When the point defect Zn(Cd) in CdCs2S2 (Ibam, No. 72) (substituted fraction x = 1/6) is calculated with HSE12, the theoretical largest gap near EF is 3.640 eV and the theoretical HOMO-LUMO energy gap ΔEHL is 3.640 eV.

We ran r2SCAN50 on CdZn2SSe2 (I-4m2) and found that its theoretical largest gap near EF is 4.651 eV and its theoretical HOMO-LUMO energy gap ΔEHL is 4.651 eV.

When the point defect Fe(Cu) in stannite-type CdCu2S4Sn (substituted fraction x = 1/8) is calculated with HSE06 hybrid DFT, the theoretical largest gap near EF is 0.463 eV, the total spin moment per cell is 3 μB and the highest spin moment of any atom is 2.908 μB. Experiment gives undoped CdCu2S4Sn (stannite, I-42m) a band gap of 1.29 eV (direct).

When baddeleyite (O2Zr) is calculated with HSE06 hybrid DFT, the theoretical largest gap near EF is 5.205 eV and the theoretical HOMO-LUMO energy gap ΔEHL is 5.205 eV. As measured, it has a band gap of 5.5 eV.

We ran HSEsol on Ba2O6WZn (Fm-3m, No. 225) and found that its theoretical largest gap near EF is 4.242 eV and its theoretical HOMO-LUMO energy gap ΔEHL is 4.242 eV.

We ran ωB97X on Cl5Cs2Sc (P4/mmm, No. 123) and found that its theoretical largest gap near EF is 10.16 eV and its theoretical HOMO-LUMO energy gap ΔEHL is 10.16 eV.

We ran HSE06 hybrid DFT on the neutral point defect Si(Sn) (site 1 of 2) in Si11Sn3 (I-4m2, No. 119) (28 atoms per supercell) and found that its theoretical largest gap near EF is 0.780 eV and its theoretical HOMO-LUMO energy gap ΔEHL is 0.780 eV.

We ran DFT (PBEsol) on the point defect Al(Sn) in Cd2HfO6Sn (R3, No. 146) (substituted fraction x = 1/4) (remark: doubtful: the moment doesn't fit the electron count, so bands are partly filled on this k-mesh) and found that its theoretical largest gap near EF is 1.989 eV and its theoretical HOMO-LUMO energy gap ΔEHL is 0.000 eV.

When the neutral point defect v(Se) (site 3 of 3) in Cd2Hg2Se3Te (P1, No. 1) (32 atoms per supercell) is calculated with mTASK, the theoretical largest gap near EF is 1.255 eV and the theoretical HOMO-LUMO energy gap ΔEHL is 1.255 eV.

When the point defect Cd(In) (site 2 of 2) in AlAs6Ga2In3 (P2, No. 3) (substituted fraction x = 1/6) is calculated with TASK, the theoretical largest gap near EF is 1.102 eV and the theoretical HOMO-LUMO energy gap ΔEHL is 0.000 eV.

We ran HSE06 hybrid DFT on the point defect Sb(Se) (3-fold site) in CuScSe2 (P3m1, No. 156) (substituted fraction x = 1/18) and found that its theoretical largest gap near EF is 0.997 eV and its theoretical HOMO-LUMO energy gap ΔEHL is 0.000 eV.

When the point defect Cu(Zn) (site 3 of 4) in ordered ZnS0.5Se0.5 (Pmc21, No. 26) (substituted fraction x = 1/16) is calculated with vdW-DF2, the theoretical largest gap near EF is 1.099 eV and the theoretical HOMO-LUMO energy gap ΔEHL is 0.000 eV.

We ran HSE06 hybrid DFT on the neutral point defect v(Si) in GeIn2O7Si (Cm, No. 8) (44 atoms per supercell) and found that its theoretical largest gap near EF is 2.407 eV, its theoretical HOMO-LUMO energy gap ΔEHL is 2.407 eV, its total spin moment per cell is 2 μB and its highest spin moment of any atom is 0.775 μB.

We ran DD-RSH-CAM on Al6Ca4O13 (I-43m, No. 217) and found that its theoretical largest gap near EF is 7.989 eV and its theoretical HOMO-LUMO energy gap ΔEHL is 7.989 eV.

We ran HSE06+D3(BJ) on the neutral point defect v(Te) (site 1 of 2) in Hf5S6Se2Te2 (Cm, No. 8) (30 atoms per supercell) and found that its theoretical largest gap near EF is 0.843 eV and its theoretical HOMO-LUMO energy gap ΔEHL is 0.000 eV.

When the point defect Cu(Zn) (site 3 of 4) in Cd4S7SeZn4 (P3m1, No. 156) (substituted fraction x = 1/12) is calculated with r2SCAN+rVV10 (remark: doubtful: the moment doesn't fit the electron count, so bands are partly filled on this k-mesh), the theoretical largest gap near EF is 1.449 eV and the theoretical HOMO-LUMO energy gap ΔEHL is 0.000 eV.